DFT results

When TiNbVIr in F-43m is calculated with DFT-r2SCAN, the DOS at E$_{F}$ with SOC is 0.60 per eV per atom and the cohesive energy with SOC is 6.02 eV/atom.
We ran DFT-r2SCAN on MoNi$_{6}$Zn in Pmm2 and found that its width of the hyperbolic frequency range is 0.00 eV and its interband ε$_{2}$ averaged over 800–2500 nm is 68.
We ran HSE06 + SOC on valence-band holes in BaCu$_{2}$GeSeS$_{3}$ in P1 and found that its maximum PF/τ at room temperature is 3.4 ×10¹⁰ W/(m K² s), its maximum PF/τ at 600 K is 8.9 ×10¹⁰ W/(m K² s) and its maximum PF/τ at 900 K is 15 ×10¹⁰ W/(m K² s).
We ran r2SCAN+U on K$_{3}$MnO$_{4}$ in I-42m and found that its calculated energy band gap is 2.4 eV.
We ran DFT-PBEsol on 211 MAX phase V$_{2}$AlC and found that its room-temperature resistivity is 16 μΩ-cm. Experiment gives it a resistivity of 26 μΩ cm (295 K).
When ordered CsNi$_{2}$Se$_{1.5}$S$_{0.5}$ in Amm2 is calculated with DFT-PBEsol, the electronic density of states near the Fermi level (within about 0.2 eV) is 1.170 states/eV per atom, the modulus of rigidity (Hill average) is 16.23 GPa, the VRH Young's modulus is 42.78 GPa, the ν$_{H}$ is 0.318, the isotropic aggregate V$_{P}$ is 3.168 km s⁻¹ and the aggregate shear-wave velocity V$_{S}$ is 1.636 km s⁻¹.
We ran DFT-HSE06 on interstitial O in GaAlO3 in R32 and found that its E(1+/0) - E$_{VBM}$ is 1.34 eV, its donor ionization energy (1+/0) is 4.69 eV, its E(0/2-) - E$_{VBM}$ is 3.90 eV and its E$_{CBM}$ - E(0/2-) is 2.13 eV.
When LiMnCr$_{2}$F$_{8}$ in Cmm2 is calculated with r2SCAN+U, the N$_{V}$ (300 K) is 2.2e+21 per cm³, the ΔE to next VB (same spin) is 0.92 eV and the E$_{VBM}$ − E$_{VBM}$(opposite spin) is 2.04 eV.
We ran DFT-r2SCAN on Mg$_{5}$Ga$_{4}$Ge in P4/mmm and found that its Ge 4p PDOS per atom integrated over occupied states is 3.4 and its centroid of the occupied Ge 4p PDOS (E$_{F}$ = 0) is -3.26 eV.
When K$_{3}$CeSb$_{2}$O$_{6}$ in P-3m1 is calculated with DFT-HSE06, the largest sphere-integrated Ce moment magnitude is 0.94 μB.
When SnPbCdO2Cl2 in Cm is calculated with r2SCAN+rVV10, the electron band mass is 0.48 mₑ.
When FePSe in P2$_{1}$/c is calculated with DFT-r2SCAN, the C$_{44}$ is 120 GPa, the C$_{55}$ is 109 GPa, the C$_{66}$ is 135 GPa, the C$_{15}$ is -0.4 GPa, the C$_{25}$ is -11.7 GPa and the C$_{35}$ is -33.6 GPa.
We ran r2SCAN+U+rVV10 on KPuVCl$_{6}$ in P-31c and found that its μ_0M_s is 0.36 T.
When InGaS2 in R3m (+1% uniaxial strain along [0001]) is calculated with r2SCAN+D3(BJ), the mean lateral strain ε$_{lat}$ is -0.077 %.
We ran r2SCAN+rVV10 on Ba$_{4}$Ta$_{2}$O$_{9}$ in P6$_{3}$/m and found that its ρ is 6.69 g/cc, its energy above the convex hull of competing phases is 0 meV/atom and its cohesion energy is 6.70 eV/atom.
We ran DFT-HSE06 on Tb$_{2}$Co(SO$_{4}$)$_{2}$(TeO$_{3}$)$_{2}$ in P-1 (remark: 4f moments left out) and found that its largest sphere-integrated Co moment magnitude is 2.63 μB.
We ran r2SCAN+U on Ac6PuO12 in R-3 and found that its E above hull is 0.0 meV/atom and its ρ is 8.62 g/cc.
We ran r2SCAN+rVV10 with HSE06 band edges on Se-site Cl (ClSe) in BaSe$_{2}$ in C2/c and found that its E(1+/1-) - E$_{VBM}$ is 0.62 eV and its E$_{CBM}$ - E(1+/1-) is 1.02 eV.
When Ba$_{6}$MgAg in I4/mmm is calculated with HSE03, the V/N is 53 Å³ per atom.
When gamma0-Li$_{2}$MgSiO$_{4}$ (temp. 600 K) is calculated with DFT-r2SCAN, the lattice component of thermal conductivity (κ$_{l}$) is 5.3 W m⁻¹ K⁻¹, the isotopically pure lattice thermal conductivity is 5.3 W m⁻¹ K⁻¹, the lattice contribution to the thermal conductivity with 100 nm grains is 4.2 W m⁻¹ K⁻¹, the lattice contribution to the thermal diffusivity is 1.5 mm²/s, the C$_{V}$/V is 3.51 MJ/(m³ K) and the anharmonic phonon line width in % of frequency (heat-capacity-weighted average) is 3.8.
We ran DFT-HSE06 on a neutral Ga-on-Ni antisite (site 2 of 3) in La2Ni4GaSi3 in P-4m2 (30-atom cell, from the pure elements) (remark: doubtful: it includes the strain energy of another functional's geometry) and found that its formation energy is 0.0 eV.
We ran DFT-r2SCAN on Hf-site Y paired with Hf-site Ta (YHf–TaHf) in ordered Hf$_{0.5}$Zr$_{0.5}$O$_{2}$ in Pc (atomically ordered alloy) and found that its metastable E(1-/2-) - E$_{VBM}$ is 4.38 eV and its metastable E(2-/3-) - E$_{VBM}$ is 4.51 eV.
We ran DFT-r2SCAN on BaCuZn3 in Cmcm and found that its Fermi-level density of states is 0.59 per eV per atom.
We ran r2SCAN+rVV10 on BiTe in R-3m and found that its calculated energy band gap is 0.0 eV.
When electrons in Ca2MgSb2 in Cmc21 is calculated with r2SCAN + SOC (remark: The undoped crystal's own electrons and holes change the coefficient by 10 μV/K or more up to 10¹⁸ per cm³ at 900 K, and the second set's often at heavier doping and lower temperature too. Those values hang on the gap, and on giving electrons and holes the same relaxation time. r2SCAN usually makes a gap too narrow. HSE06 gives these bands a gap of 0.85 eV), the Seebeck coefficient S at T = 900 K and doping concentration 1e+18 cm⁻³ is -397 μV/K, the Seebeck coefficient S at T = 900 K and doping concentration 1e+19 cm⁻³ is -339 μV/K and the Seebeck coefficient S at T = 900 K and doping concentration 1e+20 cm⁻³ is -161 μV/K.
We ran SG4 on CaMg2Sb2 in I4/mmm and found that its calculated energy band gap is 0.0 eV.
When ScCu6Ga4 in P-6m2 is calculated with DFT-r2SCAN, the 3d-projected local density of states at the Fermi level per eV per scandium atom is 0.91, the 3d-projected local density of states at the Fermi level per eV per copper atom is 0.099, the 4s-projected local density of states at the Fermi level per eV per gallium atom is 0.048 and the 4p-projected local density of states at the Fermi level per eV per gallium atom is 0.37.
When SrMg$_{3}$Pd$_{2}$ in P6/mmm is calculated with DFT-r2SCAN, the V/N is 22 Å³ per atom.
When Ta$_{4}$W$_{3}$Mo$_{4}$ in C2/m is calculated with DFT-HSE06, the electronic density of states near the Fermi level (within about 0.4 eV) is 0.453 states/eV per atom.
We ran DFT-r2SCAN on CaMg$_{9}$Rh$_{2}$ in I4$_{1}$/amd and found that its interband ε$_{2}$ at 0.5 eV is 151, its interband ε$_{2}$ at 0.75 eV is 81, its interband ε$_{2}$ at 1 eV is 38, its interband ε$_{2}$ at 1.25 eV is 26, its interband ε$_{2}$ at 1.5 eV is 19 and its interband ε$_{2}$ at 2 eV is 14.
When Ni$_{4}$AlAs$_{3}$ in P-6m2 is calculated with DFT-r2SCAN, the plasma frequency is 5.38 eV, the Fermi velocity v$_{F}$ (rms) is 4.94 ×10⁵ m/s, the electrical resistivity times electron MFP is 9.41 ×10⁻¹⁶ Ω m², the lowest Drude plasma frequency is 3.66 eV, the ω$_{p}$,max is 6.06 eV and the electrical resistivity times electron mean free path (ρ·λ) for transport along the best axis is 7.40 ×10⁻¹⁶ Ω m².
We ran PBE+D3 on cubic Gd$_{2}$O$_{3}$ and found that its calculated minimum direct energy gap is 3.22 eV. In experiments on Gd2O3 (C2/m), the optical gap is 5.1 eV (roughly, at an unstated temperature, by electron energy-loss spectroscopy, on a thinned polycrystal).